DFT results

Task: estimate the r2SCAN with HSE06 band edges result for Cl_{O} in neodymium hydroxysulfate (P21/c, #14) (site 4e at 0.24 0.59 0.04, in the growth that favours it most) (remark: further charges may be stable).
Answer: formation energy with Fermi level at valence band top (charge +1) -1.72 eV and formation energy with Fermi level at valence band top (charge -1) 7.28 eV

Task: estimate the DFT-r2SCAN result for Sc5Ge3S (P63/mcm).
Answer: interband ε2 (3 eV) 14 and interband ε2 (5 eV) 9.5

Task: estimate the r2SCAN+rVV10 shifted to the HSE06 gap result for ordered ZrBr1.5Cl1.5 (P-62m, #189).
Answer: refractive index at 589 nm (across c) 2.01 and refractive index at 589 nm (along c) 0.81

Q: What does r2SCAN shifted to the HSE06 gap give for BaCuInS3 (Cmcm, #63)?
A: The refractive index at long wavelengths is 2.60, the electronic permittivity is 6.75, the refractive index at 589 nm is 2.78, the birefringence at long wavelengths is 0.069, the birefringence at 589 nm is 0.268 and the onset of direct absorption at 1 per μm is 1.58 eV.

Task: estimate the MEAM (force field) result for CoPt3 (Pm-3m) (+3% biaxial strain in the (001) plane, other dimensions held).
Answer: lowest optical phonon at the zone centre (negative if imaginary) 103.4 cm⁻¹

Task: estimate the DFT-r2SCAN result for YSi on AlGaAs2(001).
Answer: interface energy -0.86 J/m²

Task: estimate the DFT-r2SCAN result for CsH5P2O6 (C2/c, #15).
Answer: field gradient Vzz (Cs) -5.12 ×10²¹ V/m², field gradient's asymmetry (Cs) 0.50, quadrupole coupling size (Cs) 0.425 MHz, highest NQR line (Cs) 0.089 MHz, field gradient Vzz (P) 3.24 ×10²¹ V/m² and field gradient's asymmetry (P) 0.72

Q: What does r2SCAN+U give for Fe4GeO8 (R3m)?
A: The largest atomic moment is 3.70 μB, the magnetisation is 0.00 T and the lead of parallel spins over the best other order is -191 meV per magnetic atom.

Q: What does r2SCAN+U+rVV10 give for C4H14Br2N2NiO6 (P21/c, #14)?
A: The hole mass (along c) is 2.8 m_e and the hole mass (along b) is 8.5 m_e.

Task: estimate the DFT-r2SCAN result for Ta3O7F (Cmmm).
Answer: mean electron mass 0.62 m_e

Q: What does r2SCAN with HSE06 band edges give for Ta_{Li} in lithium hexafluorotantalate (R-3, #148)?
A: The transition level above valence band (+4/+3) is 4.23 eV, the transition level below conduction band (+4/+3) is 4.39 eV, the transition level above valence band (+3/+2) is 5.43 eV, the transition level below conduction band (+3/+2) is 3.18 eV, the transition level above valence band (+2/+1) is 6.58 eV and the transition level below conduction band (+2/+1) is 2.03 eV.

Q: What does DFT-r2SCAN give for Cu7Zn4Al (P-1, #2)?
A: The plasma frequency is 7.45 eV, the rms Fermi velocity is 10.1 ×10⁵ m/s, the resistivity times mean free path is 9.51 ×10⁻¹⁶ Ω m², the lowest plasma frequency is 6.94 eV, the highest plasma frequency is 8.09 eV and the resistivity times mean free path along best axis is 8.51 ×10⁻¹⁶ Ω m².

Q: What does rigid-ion Morse (force field) give for barium aluminate (Ama2, #40) (+2% biaxial strain in the (001) plane)?
A: The volume is 14.8 Å³/atom.
In the lab, unstrained BaAl2O4 (P6322) shows a volume of 14.88 Å³/atom (diffraction).

Task: estimate the DFT-PBEsol result for the (110) surface of LaYAuZn (P4mm) (7.7 Å film).
Answer: surface energy 1.03 J/m2

Q: What does r2SCAN+rVV10 give for Cd2SbP2I (C2/c)?
A: The field gradient Vzz (Cd) is 13.4 ×10²¹ V/m², the field gradient's asymmetry (Cd) is 0.84, the field gradient Vzz (Sb) is -31.7 ×10²¹ V/m², the field gradient's asymmetry (Sb) is 0.67, the quadrupole coupling size (Sb) is 416 MHz and the highest NQR line (Sb) is 116 MHz.

Task: estimate the DFT-r2SCAN result for Tl2Cr2O7 (P-1).
Answer: elastic constant (C11) 46.6 GPa, elastic constant (C12) 17.3 GPa, elastic constant (C13) 13.0 GPa, elastic constant (C22) 45.5 GPa, elastic constant (C23) 16.4 GPa and elastic constant (C33) 43.2 GPa

Q: What does DFT-r2SCAN give for Sc3Ru2Ir (P-3m1, #164)?
A: The permittivity at 633 nm (ε1) is 4.3 and the permittivity at 633 nm (ε2) is 12.

Q: What does r2SCAN+rVV10 give for Tl2AgBaBr5 (Cmc21, #36)?
A: The field gradient Vzz (Ag) is 5.90 ×10²¹ V/m², the field gradient's asymmetry (Ag) is 0.05, the field gradient Vzz (Ba) is 4.55 ×10²¹ V/m², the field gradient's asymmetry (Ba) is 0.43, the quadrupole coupling size (Ba) is 26.0 MHz and the highest NQR line (Ba) is 13.4 MHz.

Q: What does DFT-HSE06 give for Cu5Fe (Cmmm, #65)?
A: The net moment is 0.58 μB/atom.

Task: estimate the r2SCAN+U result for Cu3Ge2Ta2O12 (Pn-3).
Answer: volume 10.4 Å³/atom

Q: What does r2SCAN+rVV10 give for BaCaBiI (R-3m, #166)?
A: The electron mass (in the ab plane) is 0.55 m_e and the electron mass (along c) is 0.63 m_e.

Q: What does DFT-r2SCAN give for ordered In1.5Ga0.5O3 (Ia-3, #206)?
A: The net moment is 0.00 μB/atom.

Task: estimate the DFT-r2SCAN result for Zr2CrRh (P4/mmm, #123).
Answer: net moment 0.00 μB/atom

Task: estimate the WC result for Ta3Nb2CN4 (P-6m2, #187).
Answer: density of states within about 0.2 eV of the Fermi level 0.302 states/eV per atom

Task: estimate the vdW-DF result for cesium bifluoride (R-3m, #166).
Answer: lowest optical phonon at the zone centre (negative if imaginary) 86.63 cm⁻¹

Q: What does DFT-r2SCAN give for La6C2NSe3 (C2/m, #12)?
A: The absorption of a small sphere in water (400 to 700 nm) is 8.7 μm²/μm³ and the absorption of a small sphere in water (700 to 1350 nm) is 5.4 μm²/μm³.

Q: What does r2SCAN+rVV10 give for CuN4O10 (P21/m)?
A: The elastic constant (C11) is 38.6 GPa, the elastic constant (C12) is 20.3 GPa, the elastic constant (C13) is 12.3 GPa, the elastic constant (C22) is 80.0 GPa, the elastic constant (C23) is 16.7 GPa and the elastic constant (C33) is 38.0 GPa.

Q: What does r2SCAN+U shifted to the HSE06 gap give for LiZnFeF6 (P321, #150)?
A: The onset of direct absorption at 1 per μm is 5.16 eV, the calculated onset above band gap is 0.04 eV, the onset of direct absorption at 10 per μm is 6.10 eV, the direct absorption at 589 nm is 0.00 per μm and the efficiency of an ideal solar cell 0.5 μm thick by direct absorption is 0.0 %.

Task: estimate the DFT-PBEsol result for LaZnSn2Si (I4mm, #107) (on the lattice of LaZnAl2Si).
Answer: density of states within about 0.2 eV of the Fermi level 0.440 states/eV per atom, Drude plasma energy (mean over directions) 5.085 eV, Drude plasma energy (in the basal plane) 5.287 eV, Drude plasma energy (along c) 4.654 eV, resistivity times mean free path, ρλ (mean over directions) 13.69 10⁻¹⁶ Ω m² and resistivity times mean free path, ρλ (in the basal plane) 12.58 10⁻¹⁶ Ω m²

Task: estimate the rVV10 result for BiSb3S4Te2 (Cm) (remark: doubtful: the cell and its end members may not have kept one structure).
Answer: energy of mixing from Bi2S2Te and Sb2S2Te in the R3m structure -8.499 meV/atom

Q: What does r2SCAN+rVV10 give for CsNaNpTe3 (P21/m, #11)?
A: The energy above hull is 98 meV/atom, the cohesive energy is 3.55 eV/atom, the density is 5.46 g/cm³ and the formation energy with spin-orbit coupling is -1.153 eV/atom.

Q: What does DFT-r2SCAN give for BaSn (Cmcm, #63)?
A: The energy of formation is -0.85 eV/atom.